[r2SCAN] CuPrS2 in P2_1/c: G = 41.0 GPa, E-modulus = 105 GPa, Poisson ratio = 0.28, crystallographic density Dx = 5.49 g cm⁻³, K = 77.3 GPa, universal anisotropy factor AU = 0.32
[r2SCAN+SOC] Ba2S4Sn in P2_1/c, electrons in the conduction band: S at carrier concentration 1e+18 cm⁻³ and T = 900 K = -581 uV/K, S at carrier concentration 1e+19 cm⁻³ and T = 900 K = -385 uV/K, S at carrier concentration 1e+20 cm⁻³ and T = 900 K = -202 uV/K, S at carrier concentration 1e+21 cm⁻³ and T = 900 K = -70 uV/K
[r2SCAN] CoIrMg2P2 in Ibam: calculated electronic band gap = 0.00 eV
[r2SCAN] AgPdSb2Sr in P4/nmm: 5p orbital population per Sb atom (occupied states) = 3.9, band center ε_5p − EF of occupied Sb states = -3.05 eV
[HSE06] osmium sesquisilicide in Pbcn, substitutional B impurity at the Si site, crystallographic site 8d, x/a = 0.18, y/b = 0.06, z/c = 0.59: (0/−) thermodynamic transition level above the valence band edge = 0.00 eV, (0/−) thermodynamic transition level below the conduction band edge = 1.42 eV
[r2SCAN] NbRu2Sc in P4/mmm: interband contribution to ε2 at 0.5 eV = 32, interband contribution to ε2 at 0.75 eV = 31, interband contribution to ε2 at 1 eV = 25, interband contribution to ε2 at 1.25 eV = 22, interband contribution to ε2 at 1.5 eV = 20, interband contribution to ε2 at 2 eV = 33
[LAK] strontium nitrate in Pa-3: atomic volume = 12.9 Å³/atom [experiment: volume 13.09 Å³/atom (diffraction)]
[r2SCAN+rVV10] HgInPSe in R3m: atomic volume = 27.0 Å³/atom
[r2SCAN] Au2La (10-11) in P6/mmm, Au-terminated, with La beneath: workfunction = 3.29 eV
[r2SCAN] AuCuSb3 in P-6c2: magnitude of the Sb quadrupole coupling constant = 148 MHz, highest ν_NQR(Sb) = 44.4 MHz
[r2SCAN+rVV10] Ba2BiOSbSr2 in I4mm, temperature: 300 K: a-axis κph within one 100 nm crystallite = 1.5 W/(m K), lattice thermal conductivity κL of an individual 100 nm crystallite along the b axis = 1.5 W/(m K), c-axis κph within one 100 nm crystallite = 0.53 W/(m K)
[PBEsol] CoGe2IrLu in I-4m2, fixed LaCoIrGe2 cell: lowest zone-center optical phonon frequency (negative if imaginary) = 65.92 cm^-1
[r2SCAN+rVV10] tetragonal TlS in I4/mcm, (100) surface, ending in S over 2 Tl: perpendicular relaxation of the outermost sulfur atoms away from the slab's central plane = -0.05 Å
[r2SCAN+rVV10] CaMo6Te8 in R-3: closest Mo–Mo contact distance = 2.69 Å, shortest Mo–Te bond length = 2.69 Å, shortest Ca–Te bond length = 3.01 Å
[r2SCAN] HfIrPt in Cmcm: ΔEf = -0.97 eV/atom
[r2SCAN] Rh5Sn3 in Pbam: partial DOS of Rh 4d states at EF per eV and Rh atom = 0.95, partial DOS of Sn 5s states at EF per eV and Sn atom = 0.061, partial DOS of Sn 5p states at EF per eV and Sn atom = 0.13
[r2SCAN+rVV10] AgCl8Cs3Hg2 in P-3m1: electron effective mass for density of states calculations = 0.45 m_e, 300 K effective density of conduction-band states NC = 7.7e+18 cm⁻³, gap to the next-higher conduction band = 0.84 eV, hole effective mass mp* = 2.5 m_e, valence band DOS mass = 11 m_e, effective density of states at the valence band edge at 300 K = 8.8e+20 cm⁻³
[HSE06] amorphous Ta28.57O71.43, substitutional Cd impurity at the Ta site, site-to-site average (remark: this method missed its lab check; a learned potential made the glass): vertical trap level above the valence band edge for q = -2 → -3 = 3.41 eV, E_CBM − ε_vert(-2→-3) = 1.48 eV
[r2SCAN+rVV10] Zn26SnTe27 in P3m1, (01-12) surface (remark: may be polar): surface formation energy = 0.48 J/m2
[r2SCAN] Mg2Tl in P-62m: 6s orbital population per Tl atom (occupied states) = 1.7, band center ε_6s − EF of occupied Tl states = -7.06 eV, 6p orbital population per Tl atom (occupied states) = 3.6, band center ε_6p − EF of occupied Tl states = -2.43 eV
[r2SCAN] Ag3Sn8Sr3 in C2/m: shortest Ag–Sn bond length = 2.78 Å, closest Sn–Sn contact distance = 3.02 Å, shortest Sr–Sn bond length = 3.47 Å
[r2SCAN] Ti3NiGa2C in Fd-3m: mean net atomic charge of Ti from Bader analysis = 1.43 e, mean net atomic charge of Ni from Bader analysis = -0.97 e, mean net atomic charge of Ga from Bader analysis = -0.58 e, mean net atomic charge of C from Bader analysis = -2.17 e
[r2SCAN] cotunnite-type barium hydride: highest lattice vibrational frequency = 1027 cm^-1, maximum longitudinal phonon frequency at the Gamma point = 1027 cm^-1, phonon band centre = 501 cm^-1, Debye temperature from the mean phonon frequency = 961 K, largest phonon band gap = 372 cm^-1, vibrational energy at 0 K = 93.2 meV atom⁻¹
[r2SCAN] urusovite AlAsCuO5, temperature: 300 K: cutoff frequency for 50% of the phonon heat transport in 100 nm grains = 69 cm^-1, cutoff frequency for 90% of the phonon heat transport in 100 nm grains = 235 cm^-1
[G₀W₀@r2SCAN] Ca3PbS4 in C2/m, start: r²SCAN: smallest direct quasiparticle gap from G0W0 on top of r2SCAN = 3.77 eV, r2SCAN-based G0W0 direct–fundamental gap difference = 0.06 eV
[r2SCAN+SOC] Ba4Br5Sb in C2/m: me* = 0.78 m_e
[r2SCAN] TiW3 in Immm: temperature coefficient of resistance (TCR) at 300 K = 0.38 % per K, specific electrical resistance at 77 K = 1.4 micro-ohm cm, 8 nm wire resistivity at 300 K along the best of three axes = 20 micro-ohm cm, 300 K current-weighted mean free path of conduction electrons = 9.3 nm, τ_Drude (300 K) = 13 fs, electronic contribution to the thermal conductivity at 300 K (Wiedemann–Franz law) = 64 W/(m K)
[r2SCAN] indium monosulfide in Pnnm, temperature: 300 K: cutoff frequency for 50% of the phonon heat transport in 100 nm grains = 47 cm^-1, cutoff frequency for 90% of the phonon heat transport in 100 nm grains = 101 cm^-1
[MACE-MPA-0 (machine-learned potential)] Al2CrCu2W in P4mm: atomic volume = 13.5 Å³/atom
[r2SCAN+rVV10] BaFSe in C2/m, temperature: 300 K: a-axis lattice thermal conductivity = 2.8 W/(m K), lattice thermal conductivity along the b axis = 3.1 W/(m K), κ_lat (c axis) = 2.1 W/(m K)
[r2SCAN+rVV10 with HSE06 band edges] Ag2Al2Te3Se in C2, Al vacancy (remark: further charges may be stable): number of unpaired electrons (q = 0) = 1, number of unpaired electrons (q = -1) = 0.00, number of unpaired electrons (q = -2) = 1, number of unpaired electrons (q = -3) = 0.00
[r2SCAN] La2NiAl10 in I4/mmm: ΔEf = -0.42 eV/atom